formula  symmetry  case  measured  functional  remark  result
scheelite-type LuVO$_4$  -  -  -  strained cells' stresses (r2SCAN)  -  AMSET input longitudinal modulus 255 GPa
Hf$_5$Te$_4$  I4/m, no. 87  P$_{Te}$ defect, 1/12 substitution  -  PBEsol  -  energy of substitution -0.47 eV
InAl3N4  Cm  at 600 K  -  r2SCAN  -  phonon thermal conductivity 34 W/mK; κ$_{lat}$ without phonon-isotope scattering 34 W/mK; lattice contribution to the thermal conductivity with 100 nm grains 18 W/mK; phonon thermal diffusivity 11 mm²/s; volumetric heat capacity at constant volume 3.16 MJ/(m³ K); heat-capacity-weighted mean anharmonic linewidth relative to frequency (%) 0.76
non-crystalline Ge$_{33.33}$O$_{66.67}$  -  Ni$_{Ge}$ defect  -  HSE06  this method missed its lab check; a learned potential made the glass; often inside a band  standard deviation over sites of the vertical charge transition level above the VBM, charge 0 to +1 0.10 eV; standard deviation over sites of the vertical charge transition level above the VBM, charge -1 to -2 0.19 eV
Pr4Ga2O9  P21/c  Mg on Ga's site, site 4e at 0.15 0.19 0.62  -  r2SCAN with HSE06 band edges  further charges may be stable; 4f levels left out  ε(0/-1) − E$_v$ 1.23 eV; E$_c$ − ε(0/-1) 3.92 eV
ZrW$_2$O$_8$  P2$_1$3, no. 198  -  density = 5.072 g/cm³, bulk modulus = 104.3 GPa (0 K, resonant ultrasound)  r2SCAN  -  modulus of rigidity 32.4 GPa; E 87.6 GPa; Poisson's ratio 0.35; density ρ 4.99 g/cc; B 99.6 GPa; A$_U$ 0.21
CaCo$_2$B$_2$  Fddd, no. 70  -  -  r2SCAN  -  density ρ 5.00 g/cc; atomisation energy per atom 5.08 eV/atom; electronic density of states at the Fermi level N(E$_F$) 0.204 per eV per atom
KNaCoO$_3$  C2/c, no. 15  -  -  HSE06  -  calculated energy gap 2.30 eV